Calculated properties

Crystal	Space group	Case	measured	Method	Remark	Result
Zn₂PBr	R3m	-	-	PET-OMAD-S+D3(BJ) (machine-learned potential)	-	mean atomic volume 22.0 Å³/atom
TaNa₃Br₂F₆	P3̄	-	-	r2SCAN+rVV10	-	volumetric mass density 3.92 g/cm³; signed distance to the hull of all other phases (positive above) 52 meV per atom; energy of cohesion 4.54 eV atom⁻¹
PbF₂	C2/m	-	PbF2 (Fm-3m): volume = 18.02 Å³/atom (diffraction)	PBE	-	mean atomic volume 17.3 Å³/atom
Ho₂Cs₃F₉	R3m	-	-	r2SCAN	-	mean atomic volume 20.9 Å³/atom
Sn₅CaBa₄O₁₅	P4/mmm	-	-	PBEsol	-	average electron effective mass 0.17 m0
layered alpha-AlLiO₂	-	+1.6% (112̄0) biaxial strain	unstrained AlLiO2 (P41212): volume = 10.43 Å³/atom (345 K, diffraction)	PBE	-	mean atomic volume 8.5 Å³/atom
2H-SiC	P63mc	-1.6% biaxial strain in the (11-20) plane	unstrained SiC (3C, F-43m): Debye temperature = 1200 K; unstrained SiC (phase not stated): longitudinal speed of sound = 13.06 km/s, transverse speed of sound = 7.5 km/s (ceramic, 298 K, hot-pressed)	PBEsol	-	longitudinal sound speed in the polycrystalline material 12.25 km s⁻¹; polycrystalline transverse sound velocity 7.539 km s⁻¹; Debye temperature derived from elastic moduli 1147 K
ReNaO₄	I4₁/amd	-	ReNaO4 (I41/a): density = 5.24 g/cm³	r2SCAN	-	volumetric mass density 4.92 g/cm³; signed distance to the hull of all other phases (positive above) 25 meV per atom; energy of cohesion 5.29 eV atom⁻¹
Ru₂AgNi	I4/mmm	-	-	PBEsol	-	mean atomic volume 13.4 Å³/atom
Al₄Os₃Ni	Im3̄m	-	-	rSCAN	-	mean atomic volume 13.1 Å³/atom
Nb₂TaHfC₄	I4̄m2	-	-	RPBE	doubtful: it includes the strain energy of another functional's geometry	E_form -0.72 eV atom⁻¹
IrFeRa₃O₇	I4mm	-	-	r2SCAN+U	-	volumetric mass density 9.20 g/cm³; total DOS at the Fermi energy 0.182 per eV per atom